DFT results

Within DFT-r2SCAN, Hf4AlN2 [Cmcm] is found to have a density of states at the Fermi level of 0.35 per eV per atom.

Ga₈Cu₃Y₃ [C2/m, no. 12] was studied in DFT-r2SCAN, where its ħω_p equals 3.64 eV, its rms electron group velocity at EF equals 5.04 ×10⁵ m/s, its ρλ equals 20.6 ×10⁻¹⁶ Ω m², its minimum unscreened plasma frequency equals 3.05 eV, its maximum plasma frequency equals 4.21 eV and its ρλ product along the best axis equals 16.1 ×10⁻¹⁶ Ω m².

Ti₂K₂O₅ [C2/m, no. 12] was studied in DFT-r2SCAN, where its magnitude of e²qQ/h at the Ti site equals 10.7 MHz and its position of the highest-frequency peak in the titanium NQR spectrum equals 2.30 MHz.

HoAuSn(100) on a BaSnO₃(100) substrate was studied in r²SCAN+rVV10, where its work of separation per unit area equals 2.30 J/m², its shortest interatomic distance across the interface equals 2.20 Å and its interface dipole equals 0.534 eV.

In the lab, AlPt3 (P4/mbm) shows a formation enthalpy of -280 kJ/mol (quoted from the de Boer 1988 and Pretorius 1991 compilations). Within DFT-r2SCAN, tetragonal AlPt₃ [P4/mbm, no. 127] is found to have a formation energy from the elements of -0.74 eV per atom.

Within DFT-r2SCAN, AuSc₂ [Pnma, no. 62] is found to have a shortest Sc–Au distance of 2.70 Å.

Ce3Pt3Sb4 [I-43d] was studied in r²SCAN+rVV10, where its formation energy from the elements equals -1.17 eV per atom.

Within r²SCAN+rVV10 with HSE06 band edges, S-site Br in P₂S₇ [P2₁/c, no. 14] (reduced coordinates (0.45, 0.1, 0.62), position 4e) is found to have a ZPL position for hole capture by a center of charge 0 of 1.56 eV, a relaxation energy for hole capture in charge state 0 of 1.04 eV, a mean phonon energy Eph for capture of a hole by the 0 charge state of 19 meV, a Huang–Rhys factor (lower bound) for hole capture in the 0 charge state of 54.6 and a classical barrier for nonradiative hole capture in charge state 0 of 0.07 eV.